Calculated properties

Q: What does LDA give for cubic boron nitride?
A: The average volume per atom is 6 Å³ per atom.
Experiment gives BN (F-43m) a volume of 5.91 Å³/atom (diffraction).

Q: What does VASP (PBEsol with hybrid band edges) give for MoTe2:Ti (N_Ti = 10^15.7 cm⁻³, T_growth = 675 °C, anion share = 1)?
A: The base-10 logarithm of the equilibrium solubility in cm⁻³ is 19.03 and the dopant supersaturation is -0.765 eV.

Task: estimate the PBEsol result for Be2CaN2 in I4/mcm, #140.
Answer: wavenumber of the lowest-lying optical phonon at the Brillouin zone centre (negative if imaginary) 136.4 1/cm, mean κ_lat (T = 300 K) 13.18 W/m·K, lattice contribution to the thermal conductivity normal to the c axis at 300 K 16.44 W/m·K, c-axis component of the lattice thermal conductivity tensor at 300 K 6.643 W/m·K and mean phonon thermal conductivity κ_ph at 300 K, excluding phonon-isotope scattering 13.37 W/m·K

Task: estimate the PBE result for a (001)-oriented surface of ordered NaCl0.6Br0.4 in C2/m, #12 (12.8 Å film).
Answer: surface ionisation energy 6.6 eV

Q: What does r²SCAN+rVV10 give for SiH3I in Cmc21?
A: The magnetic moment is 0.0 μ_B/atom.

Task: estimate the HSE06 result for LiCsS in Cmce, #64.
Answer: theoretical band-gap energy 3.8 eV

Task: estimate the r2SCAN result for Ni2Ba3As2H4 in I4/mmm, #139.
Answer: average volume per atom 20 Å³ per atom

Q: What does r²SCAN+D4 give for HgScSI in Pmmn?
A: The formation energy is -1.4 eV atom⁻¹.

Q: What does PBE give for VRh2Si in I4/mmm, #139?
A: The magnetic moment is 0.3 μ_B/atom.

Q: What does LDA give for rock-salt calcium telluride in Fm-3m, #225 (at 2 GPa)?
A: The average volume per atom is 29 Å³ per atom.
Experiment gives CaTe (Fm-3m) at ambient pressure a volume of 31.93 Å³/atom (diffraction).

Q: What does r2SCAN give for RhSbAs in P21/c, #14?
A: The static dielectric constant κ is 35.

Q: What does r2SCAN give for LiScIrGa in F-43m?
A: The magnetic moment is 0.0 μ_B/atom.

Task: estimate the r2SCAN result for Ge2AsP3 in Pnma.
Answer: formation energy 0.0 eV atom⁻¹

Task: estimate the r²SCAN+rVV10 result for BiZr in Pm-3m, #221.
Answer: formation energy -0.3 eV atom⁻¹

Q: What does B3LYP give for PSe in P-3m1, #164 (remark: doubtful: the step to a band edge, which was taken from another method's bands, may not hold here)?
A: The theoretical direct gap E_g,dir is 0.490 eV.

Task: estimate the r²SCAN+rVV10 result for tungsten trioxide in P4/nmm, #129 (remark: without LO-TO splitting).
Answer: highest-frequency Γ mode without LO–TO splitting 1061 1/cm

Q: What does r²SCAN+rVV10 give for lead hydroxide in Pnnm, #58?
A: The formation energy is -1.1 eV atom⁻¹.
When Pb(OH)2 (orthorhombic) is measured, the formation enthalpy is -514.6 kJ/mol (298 K).

Q: What does isotropic Eliashberg theory in PBEsol give for NbRaO3 in R-3m, #166?
A: The superconducting critical temperature T_c from the isotropic Eliashberg equations is 0.0 K.

Task: estimate the r²SCAN+rVV10 result for CaK2H4 in I4/mmm, #139.
Answer: magnetic moment 0.0 μ_B/atom

Task: estimate the SevenNet-0 (machine-learned potential) result for Zn5HgTe6 in Cm, #8.
Answer: wavenumber of the lowest-lying optical phonon at the Brillouin zone centre (negative if imaginary) 34.81 1/cm

Q: What does r2SCAN give for Sn3Hf2O10 in C2/m, #12?
A: The theoretical band-gap energy is 2.9 eV.

Task: estimate the r2SCAN result for Sn2Co2Th in I4/mmm, #139.
Answer: average volume per atom 20 Å³ per atom

Q: What does PBEsol give for TiSiC2 in R3m, #160 (on the lattice of GeSiC2)?
A: The theoretical band-gap energy is 0.0 eV.

Q: What does r2SCAN give for PbAgSc in P63mc, #186?
A: The formation energy is -0.3 eV atom⁻¹.